Computed values

With r2SCAN+rVV10, we obtain for C6H8N4S (C2/c) a nearest neighbours (H–N) of 1.02 Å, a nearest neighbours (C–H) of 1.08 Å, a nearest neighbours (C–N) of 1.33 Å and a nearest neighbours (C–S) of 1.69 Å. Calculations on t-CPPD (Ca2P2O7·2H2O) with DFT (r2SCAN) yield an energy above hull of 6 meV/atom, a cohesive energy of 5.01 eV/atom and a density of 2.58 g/cm³. Measurements on it find a density of 2.51 g/cm³ (triclinic). With DFT (r2SCAN), we obtain for AlLa5Pd2 (I4/mcm) a mean Bader basin volume (La) of 27.3 Å³, a mean Bader basin volume (Pd) of 29.3 Å³ and a mean Bader basin volume (Al) of 37.2 Å³. With PET-OMat-S (machine-learned potential), we obtain for Ti4ZnSiC2 (P-6m2) a formation energy of -0.71 eV/atom. With GW (G0W0 from PBE), we obtain for a neutral V_O center (next to 3 Li and 3 Ta) in Li3O4Ta (I-43m) (supercell of 32 atoms) (remark: doubtful) a calculated widest gap near the Fermi level of 3.381 eV. In experiments on undoped Li3O4Ta (alloy, Fm-3m), the band gap is 4.65 eV. With DFT (r2SCAN), we obtain for YNiGa4 (Cmcm) an electrons per atom (filled shells, Y 4d) of 2.2, a band centre from the Fermi level (filled shells, Y 4d) of -2.88 eV, an electrons per atom (filled shells, Ni 3d) of 8.9, a band centre from the Fermi level (filled shells, Ni 3d) of -2.43 eV, an electrons per atom (filled shells, Ga 4s) of 1.1 and a band centre from the Fermi level (filled shells, Ga 4s) of -6.65 eV. Calculations on Hf2RhZr3 (R-3m) (in the Hf2Ti3Rh lattice) with DFT (r2SCAN) yield a resistivity from phonons at 300 K (in the basal plane) of 77.19 μΩ cm, a resistivity from phonons at 300 K (along c) of 53.19 μΩ cm, an electron-phonon coupling constant λ of 0.750 and an electrons' mean free path at 300 K of 2.344 nm. Calculations on S5SeSr6 (C2/m) with GW (G0W0 from r2SCAN) yield a calculated least direct gap of 4.74 eV, a quasiparticle weight at valence top of 0.78, a quasiparticle weight at conduction bottom of 0.83, a calculated band gap with spin-orbit coupling of 4.24 eV and a calculated least direct gap with spin-orbit coupling of 4.71 eV.